Calculations on the tetragonal InVTi₂(001) surface in P4/mmm, #123 (top layer In, then Ti) with r2SCAN yield an electron work function of 3.96 eV.

Calculations on monoclinic BaNaPS₄ in P2₁/m, #11 with r2SCAN+rVV10 yield a m*_DOS (electrons) of 1.2 m₀, a conduction-band effective DOS at 300 K of 3.1e+19 per cm³, an energy separation to the next conduction band of 0.66 eV, an effective mass of a hole (m*_h) of 1.1 m₀, a density of states effective mass of holes of 2.7 m₀ and a N_v at 300 K of 1.1e+20 per cm³.

With r2SCAN, we obtain for Sr3Mg2In4 in C2/m an elastic stiffness constant C44 of 27.9 GPa, an elastic stiffness constant C55 of 15.7 GPa, an elastic stiffness constant C66 of 30.8 GPa, an elastic stiffness constant C15 of -8.5 GPa, an elastic stiffness constant C25 of 3.5 GPa and an elastic stiffness constant C35 of -12.5 GPa.

With r2SCAN, we obtain for LiIrF6 in R-3 a ΔH_f of -2.09 eV atom⁻¹.

Calculations on the rhombohedral Gd₄Ba₃O₉(10-11) surface in R32, #155 (top layer O, then BaO, from the bulk band edges) with HSE06 yield a surface EA of 0.60 eV.

Calculations on orthorhombic CdSiN₂ in Pna2₁, #33 with a hybrid's calculation of manganese's light (HSE06 ΔSCF on r2SCAN+U's structure, scaled to measurement) yield a photon energy of Mn(II) emission of 2.181 eV.

Calculations on a vacant carbon site in 4H-SiC (2a (0, 0, 0.19)) with DD-RSH-CAM (remark: further charges may be stable) yield a zero-phonon line for hole capture in charge state +1 of 1.81 eV, a relaxation energy for hole capture in charge state +1 of 0.60 eV, a mean phonon energy E_ph for capture of a hole by the +1 charge state of 60 meV, a lower bound on the Huang–Rhys factor S for hole capture in charge state +1 of 9.9, a classical energy barrier for hole capture by multiphonon emission at charge +1 of 0.62 eV and a PL band maximum ħω_max for radiative capture of a VBM hole in charge state +1 of 1.22 eV.

Calculations on RbAuCl4 in C2/c with HSE06 yield a calculated direct band gap of 3.38 eV.

With r2SCAN, we obtain for BiInO3 in Pna21 an elastic stiffness constant C11 of 200 GPa, an elastic stiffness constant C12 of 97.9 GPa, an elastic stiffness constant C13 of 90.9 GPa, an elastic stiffness constant C22 of 187 GPa, an elastic stiffness constant C23 of 65.6 GPa and an elastic stiffness constant C33 of 111 GPa.

Calculations on a rock-salt NbN(100)/Cu₃Sn(001) stack with r2SCAN+rVV10 yield a work of separation of 1.44 J m-2, a closest atomic contact across the interface of 2.22 Å and a CPD of -1.63 eV.

With r2SCAN+rVV10, we obtain for BaBi2O4 in R-3m a ΔH_f of -1.55 eV atom⁻¹.

With r2SCAN, we obtain for CoCr2Se4 in C2/m (at 300 K) a lattice thermal conductivity (k_L) of 3.4 W/m-K, a lattice thermal conductivity κ_l in the absence of isotopic disorder of 3.4 W/m-K, a κ_ph with boundary scattering for 100 nm grains of 2.6 W/m-K, a lattice thermal diffusivity (D_lat) of 1.7 mm²/s, a ρc_v of 2.05 MJ/(m³ K) and a specific-heat-weighted anharmonic phonon linewidth in percent of frequency of 1.8.

Calculations on a vacant sulfur site in trigonal Ag₂BaS₂ in P-3m1, #164 with r2SCAN with HSE06 band edges (remark: further charges may be stable) yield a (2+/0) transition level above the valence band of 0.99 eV and a (2+/0) transition level below the conduction band of 0.98 eV.

Calculations on hexagonal Zn₂Mg₃Sr in P6/mmm, #191 with r2SCAN yield a magnetic moment per atom of 0.00 μB/atom.

Calculations on tetragonal AuTa in P4/nmm, #129 with AM05 yield a mean Fermi speed of 5.084 10⁵ m/s.

Calculations on orthorhombic Ag₂PdMg₅ in Pbam, #55 with r2SCAN yield a ΔH_f of -0.29 eV atom⁻¹.